First-principles data

* hexagonal dicerium trioxide: DFT (r2SCAN) maximum local magnetic moment 0.90 μB, spontaneous magnetization 0.00 T, E(lowest non-FM order) − E(FM) -3 meV per magnetic atom
* trigonal bismuth thioiodide (space group P3m1): r²SCAN+rVV10 volume per atom 32.7 A^3/atom [experimental value: BiSI (Pnma): volume = 29.62 Å³/atom (diffraction)]
* rhombohedral cobalt titanium trioxide (space group R-3): a test of r²SCAN+U's magnetic order (no splitting calculated) average altermagnetic spin splitting (HSE06) 0.000 eV
* monoclinic ordered W0.5Mo0.5S2 (space group Cm), two-dimensional structure, number of layers: 2: DFT-LDA cleaving energy 0.33 J/m²
* orthorhombic lithium borofluoride (space group Cmcm): hybrid DFT (HSE06) theoretical minimum direct band gap 11.30 eV
* Lu3GaZr2F20 (space group C2): DFT (r2SCAN) mass per unit volume 4.95 g/cm3, energy above the lowest-energy combination of other phases 39 meV atom⁻¹, crystal binding energy relative to isolated atoms 5.71 eV per atom
* Ra2PdZrO6 (space group R-3m): DFT (r2SCAN) volume per atom 15.2 A^3/atom
* tetragonal TiSiC2 (space group P-4m2), biaxially strained by -2.4% in the (110) plane: GW (G0W0 from PBE) theoretical minimum vertical band gap 1.296 eV
* Sb in −3.9% strained Ge(001) in the presence of H (Δμ = −0.34 eV): DFT (r2SCAN) excess surface free energy per unit area 0.758 J/m², surface-clearing potential -0.618 eV, distance in Δμ to the closest phase boundary 0.28 eV, E_segr -1.84 eV
* Mn3Al2Si4 (space group C2), double counting: fixed, kelvin: 600: PBEsol+DMFT at 600 K with a fixed double counting proportion of states on the magnetic ions at the poorer edge of the DMFT band gap, defined as 0 if the gap is absent or set by a broad band 0.0 %, DMFT lasting moment m averaged over the Mn sites 0.4 μB
* tetragonal dilithium chromate (space group I-42d): r²SCAN+U theoretical minimum direct band gap 2.92 eV
* CrVF6 (space group R-3), transition: Curie: PBE force theorem, Monte Carlo Curie temperature TC from force-theorem exchange parameters 122 K
* orthorhombic Rb2TiSe3 (space group Cmcm): HSEsol theoretical minimum direct band gap 1.66 eV, mass per unit volume 4.03 g/cm3, energy above the lowest-energy combination of other phases -42 meV atom⁻¹
* tetragonal ferrous chromate (space group I-4): DFT (r2SCAN) theoretical electronic band gap 0.00 eV
* orthorhombic LaRhGa (space group Pnma): DFT (PBE) volume per atom 21.0 A^3/atom
* hexagonal KTa3S6 (space group P-62m): r²SCAN, for the best-conducting or the mean polarisation photon energy at which the interband ε2 reaches 1 for the best-conducting or the mean polarization 2.40 eV, lowest plasmon energy (best-conducting or mean polarization) 1.11 eV